Calculated properties

ZrRuPdGa [I-4m2], (100) surface, 6.3 Å film | GGA-PBEsol | work function 4.14 eV
Y3RhAl3Sn2 [P-62m] | r²SCAN | bulk resistivity times mean free path along the axis where the product is largest 34.4 ×10⁻¹⁶ Ω m²
monoclinic CdCu₂GeS₃Se [No. 8] | PET-OMat-S (machine-learned potential) | formation enthalpy -0.40 eV per atom
half-Heusler ScNiSb [F-43m], self-trapped hole | r²SCAN (remark: no self-trapped carrier was found) | trapping energy E_trap 0.00 eV
tetragonal potassium periodate [No. 88], O-site F (F_{O}) | r²SCAN with HSE06 band edges | (1+/0) charge transition level above the VBM 2.38 eV | (1+/0) charge transition level below the CBM 2.06 eV | (0/1-) charge transition level above the VBM 2.66 eV | (0/1-) charge transition level below the CBM 1.77 eV
trigonal Zn₃Hg₃S₄Se₂ [No. 156], [112̄0] axis strained uniaxially by -1.5% | HSE06 | computed energy gap 0.68 eV
tetragonal Sn₂ZnBeAs₄ [No. 82], As-site O (O_{As}) | r²SCAN with HSE06 band edges (remark: further charges may be stable) | E_ZPL (electron capture, initial charge +1) 0.82 eV | lattice relaxation energy for electron capture by the +1 charge state 0.43 eV | mean energy of the phonons coupled to electron capture by a center of charge +1 20 meV | classical barrier height E_b for radiationless electron capture at defect charge +1 0.09 eV | peak emission energy E_em for electron capture at charge +1 (if radiative) 0.39 eV | spectral width of the emission at T = 300 K (e⁻ capture, initial q = +1) 0.36 eV
Zn6Ga8Al [P-31m] | r²SCAN | per-atom electron population of the occupied Al(3p) states 2.5 | mean energy of the filled aluminum 3p states measured from the Fermi level -3.78 eV
orthorhombic Li₂FrAs [No. 59] | r²SCAN+rVV10 | mean atoms-in-molecules (AIM) basin volume for Fr 46.1 Å3 | mean atoms-in-molecules (AIM) basin volume for Li 4.1 Å3 | mean atoms-in-molecules (AIM) basin volume for As 54.3 Å3
Y3In5O12 [Ia-3d], at 300 K | r²SCAN | 100 × F_cubic/F_harmonic at classical thermal displacements 17 | four-phonon share of heat-carrying phonon scattering in per cent 5 | percentage contribution of tunneling to thermal conductivity 39
SrCoF6 [C2/m] | r²SCAN+U | convex hull distance ΔE_hull 0.0 meV/atom | crystallographic density D_x 4.45 g/cm3
cubic Cu₄ZrMg₃ [No. 229] | LDA | electronic DOS in a window of about ±0.2 eV centered on the Fermi energy 0.855 states/eV per atom
monoclinic InNaMg₂Se₄ [No. 8] | SG4 | formation enthalpy -0.90 eV per atom
hexagonal CuSrP [No. 194] | r²SCAN | per-axis rms displacement of Sr atoms from equilibrium at 298 K 0.086 Å | per-axis rms displacement of Cu atoms from equilibrium at 298 K 0.090 Å | per-axis rms displacement of P atoms from equilibrium at 298 K 0.082 Å
K2Ca2BiAs [P4mm] | HSE06 | computed energy gap 1.63 eV
tetragonal CrNiSbO₆ [No. 102] | r²SCAN+U | convex hull distance ΔE_hull 122 meV/atom | crystallographic density D_x 5.90 g/cm3 | DFT+SOC formation energy -1.551 eV per atom
orthorhombic V₃B₄(011) [No. 71], top layer V, then B | r²SCAN | work function 3.62 eV
tetragonal Pt₄PdSr₂Sb₃ [No. 115] | r²SCAN | wavelength of the reflectance dip 720 nm | minimum reflectance of the dip 45 %
hexagonal mercury [No. 191] | r²SCAN | interband part of Im ε(ω) at a photon energy of 0.5 eV 0.47 | interband part of Im ε(ω) at a photon energy of 0.75 eV 0.40 | interband part of Im ε(ω) at a photon energy of 1 eV 10 | interband part of Im ε(ω) at a photon energy of 1.25 eV 28 | interband part of Im ε(ω) at a photon energy of 1.5 eV 23 | interband part of Im ε(ω) at a photon energy of 2 eV 26
Y2Sc2AlN5 [R3m] | HSE06 (remark: without LO-TO splitting) | top zone-centre optical mode 686 1/cm
orthorhombic neodymium oxyfluoride [No. 62] | r²SCAN+rVV10 | cell volume per atom 13.7 Å3/atom; vs measured: NdOF (R-3m): volume 14.74 Å³/atom (diffraction)
Sc4BS3 [Cmmm] | r²SCAN | interband part of Im ε(ω) at a photon energy of 0.5 eV 5.3 | interband part of Im ε(ω) at a photon energy of 0.75 eV 4.7 | interband part of Im ε(ω) at a photon energy of 1 eV 7.6 | interband part of Im ε(ω) at a photon energy of 1.25 eV 13 | interband part of Im ε(ω) at a photon energy of 1.5 eV 13 | interband part of Im ε(ω) at a photon energy of 2 eV 8.8
trigonal Cd₂MgS₃ [No. 156] | HISS | computed minimum direct band gap 2.997 eV
orthorhombic TcSc(111) [No. 51] | r²SCAN | γ_surf 1.03 J/m²
tetragonal Ta₂SnO₆ [No. 75] | r²SCAN | rigidity modulus 71 GPa | Young's modulus (Y) 181 GPa
monoclinic Nb₂HgO₆ [No. 12] | r²SCAN shifted to the HSE06 gap | direct absorption edge (α = 1 μm⁻¹) 4.19 eV | computed energy difference ΔE (absorption onset minus band gap) 0.58 eV | direct absorption edge (α = 10 μm⁻¹) 5.18 eV | optical absorption coefficient for vertical transitions at a wavelength of 589 nm 0.00 per μm | limiting efficiency of a 0.5-micrometre-thick solar cell based on the direct absorption spectrum 0.0 %
rhombohedral SnBi₂Se₄ [No. 166] | r²SCAN+rVV10 | per-axis rms displacement of Bi atoms from equilibrium at 0 K 0.038 Å | per-axis rms displacement of Sn atoms from equilibrium at 0 K 0.045 Å | per-axis rms displacement of Se atoms from equilibrium at 0 K 0.045 Å
tetragonal Ir₃RhBa₂Sb₄ [No. 115] | r²SCAN | Fermi-level density of states 0.48 per eV per atom
tetragonal gallium niobate [No. 82] | LDA | formation enthalpy -2.49 eV per atom
rhombohedral SnCdK₂Br₆ [No. 146] | r²SCAN | lowest zone-center optical phonon frequency (negative if imaginary) 34.38 1/cm | ⟨ε_∞⟩ 3.933 | polarization-averaged long-wavelength refractive index 1.983
Ca2NiAuN [P4/mmm] | r²SCAN | mean imaginary part of the interband dielectric function from 800 to 2500 nm 17
monoclinic AlGaTe₃ [No. 9], antisite Te on the Ga sublattice (Te_{Ga}) | r²SCAN+rVV10 with HSE06 band edges | E_ZPL (electron capture, initial charge 0) 0.79 eV | lattice relaxation energy for electron capture by the 0 charge state 0.36 eV | mean energy of the phonons coupled to electron capture by a center of charge 0 19 meV | lower limit of the Huang-Rhys parameter for electron capture at q = 0 18.7 | classical barrier height E_b for radiationless electron capture at defect charge 0 0.13 eV | peak emission energy E_em for electron capture at charge 0 (if radiative) 0.43 eV